Computed values

1. Al₁₂Mg₁₆Th (I4̄3m, no. 217): r2SCAN ρ 2.71 g/cm3, decomposition energy ΔE_d (compound minus competing phases) 15 meV atom⁻¹, cohesive energy per atom 2.70 eV per atom, density of states at the Fermi level 0.44 per eV per atom
2. AgScS₂O₈ (C2/m, no. 12): r2SCAN+rVV10 average volume per atom 13.1 Å3/atom
3. GaAl₂N₃ (Immm, no. 71): PBE average volume per atom 8.9 Å3/atom
4. AgScSe2 (P-3m1): r2SCAN+rVV10 average volume per atom 21.4 Å3/atom
5. Li10Mn8Ni9Ge9 (I-4m2): r2SCAN E_f -0.35 eV per atom
6. chalcopyrite-type LiPN₂, uniaxial strain ∥ [100]: +2%, transverse dimensions constant: PBE electron effective mass 0.46 m₀
7. PbCdCa(101̄0) surface (P6̄2m, no. 189), film thickness 20.0 Å: PET-OMAD-S (machine-learned potential) E_surf 0.72 J/m²
8. La4Co4O11 (P1): r2SCAN+U ρ 6.70 g/cm3, decomposition energy ΔE_d (compound minus competing phases) 50 meV atom⁻¹
9. AlGa₂As₃ (I4̄m2, no. 119), at the lattice parameters of Ga₂AlP₃: PET-OMat-S (machine-learned potential) lowest zone-center optical phonon frequency (negative if imaginary) 54.96 1/cm
10. KSrSbF6 (P3): HSE06 calculated band-gap energy 6.22 eV
11. hcp lutecium, P = 1 GPa: PBE+D3 electronic DOS in a window of about ±0.2 eV centered on the Fermi energy 1.562 states/eV per atom, average Fermi velocity 3.370 10⁵ m/s
12. Cd₂CaAs₂ (P3̄m1, no. 164): PBEsol lowest zone-center optical phonon frequency (negative if imaginary) 63.76 1/cm, lattice thermal conductivity at 300 K, averaged over x, y and z 2.468 W/m·K, phonon thermal conductivity perpendicular to the c-axis at 300 K 2.680 W/m·K, κ_L along the c axis at 300 K 2.045 W/m·K, κ_l,avg (300 K, no isotope scattering) 2.482 W/m·K
13. Al₂InN₃ (P3m1, no. 156): LDA calculated minimum direct energy gap 1.203 eV
14. rutile NbO2 (P42/mnm), compare: structure: PBE volume per atom (PBE) 11.98 Å3/atom, PBE formation energy -2.505 eV per atom [expt.: formation enthalpy -797 kJ/mol (rutile type); NbO2 (I41/a): volume 11.71 Å³/atom (diffraction)]
15. EuCe₂BaO₆ (Pmc2₁, no. 26): r2SCAN ρ 6.75 g/cm3, decomposition energy ΔE_d (compound minus competing phases) 33 meV atom⁻¹, cohesive energy per atom 6.36 eV per atom, density of states at the Fermi level 1.06 per eV per atom
16. Hg₄AgO₄F (C2/c, no. 15): DD-r2SCANH with spin-orbit coupling calculated band-gap energy 2.41 eV
17. BiAg₅Ba₂Te₆ (C2/m, no. 12): r2SCAN+rVV10 shear modulus of elasticity 16 GPa, Young's modulus E 43 GPa
18. cubic Laves phase Mg₂La: PET-MAD-S 1.6 (machine-learned potential) polycrystalline P-wave velocity 3.958 km/s, transverse wave speed c_T in a polycrystalline solid 2.287 km/s, Debye characteristic temperature from elastic data 248.9 K
19. CeCoSi2 (Cmcm): r2SCAN average volume per atom 16.6 Å3/atom
20. AlNa₂RbH₆ (R3m, no. 160): r2SCAN net magnetization 0.00 μB per atom
21. AlFe₂V (Fm3̄m, no. 225): PET-OMat-S (machine-learned potential) average volume per atom 11.6 Å3/atom
22. TiNbTa₂Si₄ (Pmm2, no. 25): r2SCAN E_f -0.33 eV per atom
23. ilmenite-type VCuO₃ (R3̄, no. 148): r2SCAN+rVV10 E_f -1.97 eV per atom
24. Y₂GeI₂ (R3̄m, no. 166): vdW-DF3-opt2 average volume per atom 31.9 Å3/atom
25. iridarsenite (iridium diarsenide) (P2₁/c, no. 14): HSE06 calculated E_g^dir 1.61 eV
26. Au₂SO₄ (aurous sulfate) (C222, no. 21): PBE Fröhlich polaron coupling constant α_e of conduction-band electrons 0.78, electron Fröhlich polaron binding energy E_pol 53.8 meV, Fröhlich coupling constant for holes 0.84, binding energy of the large hole polaron 59.8 meV, high-frequency dielectric constant ε_∞ used in the polaron model 3.50, static dielectric constant used in the polaron calculation 4.3
27. B2 W₀.₅Mo₀.₅ (Pm3̄m, no. 221): optB88-vdW (remark: doubtful) average Fermi velocity 6.091 10⁵ m/s
28. SeO₂ (selenium(IV) oxide) (Cmce, no. 64): r2SCAN net magnetization 0.00 μB per atom
29. LiPF₆ (lithium hexafluorophosphate) (P312, no. 149): r2SCAN0 E_f -3.05 eV per atom [expt.: LiPF6 (R-3): formation enthalpy -2296 kJ/mol (298.15 K)]
30. Nb2CuBe2 (P4/mbm): r2SCAN net magnetization 0.00 μB per atom
31. MgGeN₂ (magnesium germanium nitride) (P3m1, no. 156), +1.5% biaxial strain parallel to (0001): r2SCAN (remark: doubtful) hole effective mass (harmonic mean over directions) 0.511 m₀
32. Mn₂Lu₅O₁₂ (C2/m, no. 12): PBE net magnetization 0.00 μB per atom